DFT results

formula; symmetry; theory; bulk modulus B_0 [GPa]; experiment
YNbRu2; P4/mmm; r2SCAN meta-GGA; 167; -
BaFeCoP2; I-4m2, #119; MACE-MPA-0 (machine-learned potential); 95; -
MgCd3Te3Se; Pm; PET-MAD-S 1.6 (machine-learned potential); 39; -
SrAl2Ge2O8; P-3, #147; r2SCAN meta-GGA; 91; -
LaMgAuZn; F-43m; r2SCAN meta-GGA; 67; -
potassium magnesium carbonate (K2Mg(CO3)2); R-3m, #166; LAK, Reuss's bound, as under hydrostatic pressure; 64; bulk modulus = 57 GPa (single crystal, synchrotron single-crystal XRD in a diamond-anvil cell)
BaLa2Ir; R-3m; DFT (PBEsol); 22; -
Ho3SnN; Pm-3m, #221; DFT (PBEsol); 102; -
Hg3AsSe4I; P63mc; r²SCAN+rVV10; 28; -
CsWO2F3; Imma, #74; r2SCAN meta-GGA; 23; -
CoSn-type iron monostannide; -; r2SCAN meta-GGA; 95; -
CaPt6Al12; R-3m, #166; r2SCAN meta-GGA; 126; -
D022-scandium trialuminide; I4/mmm, #139; r2SCAN meta-GGA; 90; ScAl3 (L12 ordered cubic, Pm-3m): bulk modulus = 91.5 GPa (298 K)
Sc5AuS8; F-43m, #216; DFT (PBEsol); 83; -
Nb6FeRu; I4/mmm, #139; r2SCAN meta-GGA; 191; -
Ga2BNP2; Cm, #8; PET-MAD-S 1.6 (machine-learned potential); 129; -
Al4SiO8; C2/m, #12; r2SCAN meta-GGA; 204; Al4SiO8 (mullite, Pbam): bulk modulus = 166.5 GPa (single crystal, 298 K, derived from single-crystal elastic constants, resonant ultrasound spectroscopy)
BaAuSn; P6_3/mmc, #194; DFT (PBEsol); 47; -
TiZn5; Cmmm; r2SCAN meta-GGA; 104; -
Ca2Ge7O16; P-4b2, #117; r2SCAN meta-GGA; 124; -
Ga2Ge2O7; C2/c, #15; r²SCAN+rVV10; 105; -
Li2SrAg2Sb2; R-3m; r2SCAN meta-GGA; 41; -
OsRh4; C2/m, #12; DFT (PBEsol); 319; -
La4C2Br5; Immm, #71; r²SCAN+rVV10; 37; -
Nb3V8Au; P3m1, #156; r2SCAN meta-GGA; 178; -
Y4SiSe3; I4/mmm; MACE-MPA-0 (machine-learned potential); 72; -
sidorenkite (sodium manganese carbonophosphate); -; r²SCAN+U; 66; -
HfTaB3; Cmcm; r2SCAN meta-GGA; 277; -
Ca2Rh3; Immm, #71; DFT (PBEsol); 100; -
HfZr3Rh4; P4/mmm, #123; r2SCAN meta-GGA; 178; -
VMnIr6; P4/mmm; r2SCAN meta-GGA; 315; -
IrCuZn6; Pmm2, #25; MACE-MPA-0 (machine-learned potential); 108; -